{"compound": "2H β-GaSe", "system": "(10-10)-plane biaxial strain: +2%", "method": "DD-RSH-CAM", "calculated band gap E_g [eV]": 2.33, "experimental value": "unstrained GaSe (P63/mmc): band gap 2.0 eV"}
{"compound": "Sr2V2O7", "space_group": "C2/m, #12", "system": "conduction-band electrons", "method": "HSE06 with spin–orbit coupling", "Seebeck coefficient at 600 K and a carrier concentration of 1e+18 cm⁻³ [μV/K]": -791, "Seebeck coefficient at 600 K and a carrier concentration of 1e+19 cm⁻³ [μV/K]": -593, "Seebeck coefficient at 600 K and a carrier concentration of 1e+20 cm⁻³ [μV/K]": -395, "Seebeck coefficient at 600 K and a carrier concentration of 1e+21 cm⁻³ [μV/K]": -202}
{"compound": "TaNb5Sn2", "space_group": "P-4m2", "method": "r2SCAN meta-GGA", "reflectance at 450 nm [%]": 53, "reflectance at 550 nm [%]": 55, "reflectance at 633 nm [%]": 56, "reflectance at 650 nm [%]": 57}
{"compound": "VHBrCl6", "space_group": "P1, #1", "method": "r²SCAN+rVV10", "electron mass 6° off the c-axis [mₑ]": 5.6, "electron mass 11° off the a-axis [mₑ]": 24}
{"compound": "YTiWIr2", "space_group": "I-4m2", "method": "r2SCAN meta-GGA", "phonon-limited basal-plane resistivity at 300 K [micro-ohm cm]": 23.26, "c-axis electron-phonon resistivity at 300 K [micro-ohm cm]": 35.89, "electron-phonon coupling constant λ": 0.385, "mean free path of electrons at 300 K [nm]": 6.100}
{"compound": "RbGe3As3", "space_group": "Pnma", "system": "S on As's site, site 4c at 0.12 0.25 0.42, in the growth that favours it most", "method": "r²SCAN+rVV10 with HSE06 band edges", "defect formation energy E^f for a mid-gap Fermi level [eV]": 1.21}
{"compound": "TiNbCN", "space_group": "R-3m, #166", "method": "PET-OMAD-S (machine-learned potential)", "polycrystalline shear modulus in the Voigt-Reuss-Hill approximation [GPa]": 162.5, "E_VRH [GPa]": 406.1, "C11 [GPa]": 468.0, "C12 [GPa]": 154.1, "C13 [GPa]": 182.7, "C33 [GPa]": 457.4, "experimental value": "TiNbCN (alloy, Fm-3m): Young's modulus 460 GPa (sound velocity)"}
{"compound": "BaPr2CuO5", "space_group": "P4/mbm", "method": "r2SCAN meta-GGA", "electron DOS effective mass [mₑ]": 11, "300 K effective density of conduction-band states N_C [per cm³]": 9.1e+20, "energy offset of the next same-spin conduction band [eV]": 0.00, "ΔE from CBM to opposite-spin CBM [eV]": 0.78, "hole effective mass m_h* [mₑ]": 6.5, "hole DOS effective mass [mₑ]": 8.6}
{"compound": "Mg6ZrO8", "space_group": "Fm-3m", "system": "Dy on Zr's site, in the growth that favours it most", "method": "r²SCAN with HSE06 band edges", "remark": "further charges may be stable; The perfect crystal gains by a distortion that a defect or a carrier set off in another calculation, so it is probably unstable at 0 K, and these numbers are for the undistorted form", "formation energy (charge 0, Fermi level at VBM) [eV]": 2.94, "formation energy (charge -1, Fermi level at VBM) [eV]": 4.72}
{"compound": "NaTi2(PO4)3", "space_group": "R-3c, #167", "method": "r²SCAN with spin–orbit coupling", "bandgap (r2SCAN, SOC included) [eV]": 2.97}
{"compound": "half-Heusler LiZnAs", "method": "r2SCAN meta-GGA", "average volume per atom [Å^3/atom]": 17.2}
{"compound": "BaSrCuO3", "space_group": "C2/m, #12", "system": "absolute temperature 600 K", "method": "r2SCAN meta-GGA", "κ_lat (a axis) [W m⁻¹ K⁻¹]": 2.9, "κ_lat (b axis) [W m⁻¹ K⁻¹]": 3.2, "κ_ph ∥ c [W m⁻¹ K⁻¹]": 2.2}
{"compound": "CaPt3Ga4", "space_group": "P4/mmm, #123", "method": "r2SCAN meta-GGA", "Ca 3d partial density of states at the Fermi level per eV per Ca atom": 0.39, "Pt 5d partial density of states at the Fermi level per eV per Pt atom": 0.28, "Ga 4s partial density of states at the Fermi level per eV per Ga atom": 0.073, "Ga 4p partial density of states at the Fermi level per eV per Ga atom": 0.36}
{"compound": "MgCdS2", "space_group": "Pna21", "system": "at 300 K", "method": "r2SCAN meta-GGA", "frequency ω at which the normalized cumulative κ_L of 100 nm grains reaches 50% [cm⁻¹]": 44, "frequency ω at which the normalized cumulative κ_L of 100 nm grains reaches 90% [cm⁻¹]": 153}
{"compound": "benjaminite (Ag3Bi7S12)", "method": "r2SCAN meta-GGA", "Bader volume averaged over Ag sites [Å^3]": 20.0, "Bader volume averaged over Bi sites [Å^3]": 22.6, "Bader volume averaged over S sites [Å^3]": 26.8}
{"compound": "C11H14BCoF4", "space_group": "Cc", "method": "r²SCAN+rVV10", "ΔE_f [eV per atom]": -0.53}